Simulation summary

PET-OMAD-S (machine-learned potential) gives LiCu6Al (Amm2) a V/N of 12 Å^3/atom.
r2SCAN+rVV10 predicts that CsAgTiCl6 (P312) has a Cl quadrupolar coupling magnitude of 15.9 MHz and a highest nuclear quadrupole resonance frequency of chlorine of 8.15 MHz.
r²SCAN gives V5Zn2C3 (R-3m) an Im ε_inter at ħω = 3 eV of 14 and an Im ε_inter at ħω = 5 eV of 11.
In experiments on AgBiP2Se6 (R-3), the volume is 25.30 Å³/atom (293 K, diffraction). r2SCAN+D3 predicts that AgBiP2Se6 (R-3) has a V/N of 26 Å^3/atom.
r²SCAN predicts that Pd2PtGe (Fmmm) has a DOS at EF with SOC of 0.16 per eV per atom.
HSE gives Ag_i in a-HfSiNO (atomic ratio Hf:Si:N:O = 18.2:18.2:18.2:45.5) (remark: this method failed its lab check in oxides; a learned potential made the glass; the carrier often lies away from the defect) a σ[ε(+2/+1)] over sites, level referenced to the VBM of 0.19 eV.
GGA-PBEsol gives Na3Sc2AlSb3H3 (R3) a min. optical phonon freq. at Γ (imag. as negative) of 33.93 1/cm.
r2SCAN+rVV10 gives MgHg2Cl6 (P-1) a mean Mg Bader volume of 5.7 Å³, a mean Hg Bader volume of 20.6 Å³ and a mean Cl Bader volume of 29.4 Å³.
GGA-PBEsol predicts that MgZnSe2 (Cmmm) has a me* of 0.15 mₑ.
r²SCAN gives HfTi3Zn2 (P-3m1) (on the lattice of HfTi3Al2) a magnetic moment of 0.6 μB/atom.
r2SCAN+rVV10 predicts that Ba3Sb2P (P-62m) (at 300 K) has a frequency at which the normalised accumulated lattice thermal conductivity for 100 nm crystallites reaches 50% of 43 1/cm and a frequency at which the normalised accumulated lattice thermal conductivity for 100 nm crystallites reaches 90% of 93 1/cm.
r2SCAN with HSE06 band edges gives Y on Au's site in Y3Au3Sb4 (I-43d) a zero-phonon energy for electron capture at a centre of charge +2 of 0.53 eV, a relaxation energy E_rel (electron capture, initial charge +2) of 0.28 eV, an average phonon energy for electron capture in charge state +2 of 6 meV, a Huang–Rhys factor (lower bound) for electron capture in the +2 charge state of 44.4 and a classical activation energy for non-radiative electron capture by a centre of charge +2 of 0.06 eV.
r²SCAN predicts that RhNbO4 (I41md) has a largest linear electro-optic coefficient of 8.91 pm/V, a maximum n³r of 227 pm/V and a maximum n³r/ε with ε along the applied field of 4.88 pm/V.
GGA-PBEsol gives the YNi4Sb2 (100) surface (P42/mnm) (11.1 Å film) a DOS within ~0.2 eV of EF of 0.948 states/eV per atom.
r2SCAN+rVV10 predicts that Ca2NiZn (R3m) has a ħω_p (intraband, unscreened) of 4.49 eV, a smallest eigenvalue of the unscreened plasma frequency tensor of 4.36 eV, a lowest plasmon energy ħω_pl of 4.87 eV, a transparency bandwidth above the plasmon resonance of 0.00 eV, a plasmonic quality factor −ε1/ε2 at 633 nm of 0.82 and a solar absorptance αs (opaque) of 32 %.
r2SCAN with spin–orbit coupling gives electron transport in C3H9Li2NO7S (P-1) (remark: The electrons are so heavy that they may hop rather than move in bands, which the calculation assumes) a thermoelectric power at 600 K and a carrier density of 1e+18 cm⁻³ of -733 μV/K, a thermoelectric power at 600 K and a carrier density of 1e+19 cm⁻³ of -535 μV/K, a thermoelectric power at 600 K and a carrier density of 1e+20 cm⁻³ of -335 μV/K and a thermoelectric power at 600 K and a carrier density of 1e+21 cm⁻³ of -126 μV/K.